{"compound": "ZnPdO3", "space_group": "C2/m", "method": "HSE06", "computed smallest direct band-gap energy Eg,dir [eV]": 1.85}
{"compound": "orthorhombic PuSm2N4", "space_group": "Pbam", "method": "HSE06", "remark": "4f levels left out", "computed smallest direct band-gap energy Eg,dir [eV]": 2.07}
{"compound": "monoclinic FeMnY2O6", "space_group": "P2_1/c", "method": "r2SCAN+U", "computed smallest direct band-gap energy Eg,dir [eV]": 1.28, "computed band gap in the presence of spin-orbit coupling [eV]": 1.23}
{"compound": "cubic TiHfSrBaO6", "space_group": "F-43m", "method": "HSE06", "computed smallest direct band-gap energy Eg,dir [eV]": 4.05, "computed band gap in the presence of spin-orbit coupling [eV]": 4.02}
{"compound": "cubic indium(III) phosphide", "space_group": "F-43m", "system": "using the r2SCAN-rVV10 relaxed structure", "expt.": "band gap = 1.42 eV (zincblende)", "method": "HSE06 with spin-orbit coupling", "computed smallest direct band-gap energy Eg,dir [eV]": 1.38}
{"compound": "RbKAsCl6", "space_group": "P312", "method": "r2SCAN+rVV10", "computed smallest direct band-gap energy Eg,dir [eV]": 0.49}
{"compound": "CsK2BS3", "space_group": "Pmmn", "method": "HSE06", "computed smallest direct band-gap energy Eg,dir [eV]": 3.81}
{"compound": "MgAgAs-type SnAuEr", "method": "GW (G0W0 from HSE06)", "remark": "4f levels left out", "computed smallest direct band-gap energy Eg,dir [eV]": 1.39, "Z_VBM": 0.79, "quasiparticle weight at the conduction band minimum": 0.79}
{"compound": "monoclinic NpYTl2Cl8", "space_group": "P2/m", "method": "HSE06", "computed smallest direct band-gap energy Eg,dir [eV]": 3.37}
{"compound": "monoclinic Nb3TiTe3I5", "space_group": "Cm", "method": "HSE06", "computed smallest direct band-gap energy Eg,dir [eV]": 1.18}
{"compound": "orthorhombic Fe3P6O20", "space_group": "C222_1", "method": "HSE06", "computed smallest direct band-gap energy Eg,dir [eV]": 1.08}
{"compound": "Ni2Sc2O5", "space_group": "P-3", "method": "r2SCAN+U", "computed smallest direct band-gap energy Eg,dir [eV]": 3.84}
{"compound": "monoclinic Lu2Sr2O5", "space_group": "P2_1/m", "method": "r²SCAN", "computed smallest direct band-gap energy Eg,dir [eV]": 3.26}
{"compound": "K2CdNiF6", "space_group": "Fm-3m", "method": "HSE06", "computed smallest direct band-gap energy Eg,dir [eV]": 5.31}
{"compound": "ilmenite sodium bismuthate(V)", "space_group": "R-3", "method": "revTPSS", "computed smallest direct band-gap energy Eg,dir [eV]": 1.50}
{"compound": "Cs2CoSiO4", "space_group": "Cmc21", "method": "HSE06", "computed smallest direct band-gap energy Eg,dir [eV]": 4.42}